Task: estimate the DFT (r2SCAN) result for LaRhGa2 [Cmcm].
Answer: La-site Vzz 9.41 ×10²¹ V/m², asymmetry parameter η of the La EFG tensor 0.12, magnitude of CQ(La) 46.9 MHz, highest-frequency La NQR line 10.0 MHz, Rh-site Vzz 13.0 ×10²¹ V/m² and asymmetry parameter η of the Rh EFG tensor 0.28

Task: estimate the DFT (r2SCAN) result for tetragonal Be2PbGeSb4 [I-4].
Answer: phonon mean free path at 50% cumulative lattice thermal conductivity at 300 K (BTE, r2SCAN) 278.5 nm and four-phonon contribution to the total scattering rate of heat-carrying phonons at 300 K (BTE, r2SCAN) 8.8 %

Task: estimate the DFT (PBEsol) result for the (100) facet of orthorhombic VW2GeSi5 [Fmm2] (9.0 Å film).
Answer: average nearest-neighbor distance ⟨dNN⟩ 2.527 angstrom, slab thickness between the outermost nuclei 7.076 angstrom and shortest interatomic distance d_min 2.485 angstrom

Q: What does PET-OMat-S (machine-learned potential) give for monoclinic LuAgSe2 [P2/m]?
A: The bulk elastic modulus is 49 GPa.

Q: What does PBEsol+DMFT give for L21 TiCo2Al (+3.6% biaxial strain in the (001) plane)?
A: The highest long-lived on-site d-electron moment in the paramagnetic (PM) phase is 0.372 μB, the maximum instantaneous local moment of a d shell is 1.585 μB and the effective mass enhancement is 1.761.

Task: estimate the DFT (r2SCAN) result for orthorhombic Sr2AuIn5 [Cmcm].
Answer: Bader volume averaged over Sr sites 21.2 Å³, Bader volume averaged over Au sites 37.1 Å³ and Bader volume averaged over In sites 29.1 Å³

When LiF (Fm-3m) is measured, the optical gap is 12.61 eV (at an unstated temperature).
Q: What does HSE06+D3 give for LiF?
A: The calculated smallest direct gap is 12.08 eV.

Task: estimate the DFT (r2SCAN) result for Ag2AlBSe4 [I-4].
Answer: highest longitudinal-optic (LO) polar mode frequency 554 cm⁻¹

Q: What does PET-OMat-S (machine-learned potential) give for LaIr5Al2 [I4/mmm]?
A: The C44 is 96.09 GPa, the Poisson's ratio (Voigt–Reuss–Hill average) is 0.286, the longitudinal sound velocity vl (polycrystalline) is 4.586 km/s, the polycrystalline transverse sound velocity is 2.510 km/s and the elastic Debye temperature θD is 331.1 K.

Task: estimate the MACE-MPA-0 (machine-learned potential) result for Zn7Cu [Fmmm].
Answer: volume 14.3 Å³ per atom

Task: estimate the DFT (r2SCAN) result for Li2ZnSnO4 [Pc].
Answer: average net Bader charge per Li atom 0.90 e, average net Bader charge per Zn atom 1.28 e, average net Bader charge per Sn atom 2.36 e and average net Bader charge per O atom -1.36 e

Measurements on MnS (α, Fm-3m) find an ordered moment of 5 μB (for Mn, 4.2 K).
Task: estimate the v2-sregTM result for tetragonal MnS [I-4m2].
Answer: hole conductivity effective mass (directional harmonic mean) 1.248 m_e and maximum local spin moment 4.160 μB

Task: estimate the r2SCAN + SOC result for trigonal KYCdCl6 [P-31c].
Answer: hole-band spin splitting 0.00 meV, valence-band linear Rashba/Dresselhaus spin-splitting coefficient 0.00 eV Å, CB spin splitting 0.00 meV and conduction band spin splitting parameter αc 0.00 eV Å

Task: estimate the DFT (r2SCAN) result for rhombohedral Re6P13 [R-3].
Answer: electronic density of states at the Fermi level N(EF) 0.38 per eV per atom

Q: What does DFT (r2SCAN) give for rhombohedral Cu2Cr3SnS8 [R-3m] (remark: without LO-TO splitting)?
A: The highest-frequency Γ mode without LO–TO splitting is 374 cm⁻¹.

Task: estimate the r2SCAN+rVV10 result for In4GaN5 [Pna21].
Answer: formation energy per atom -0.25 eV atom⁻¹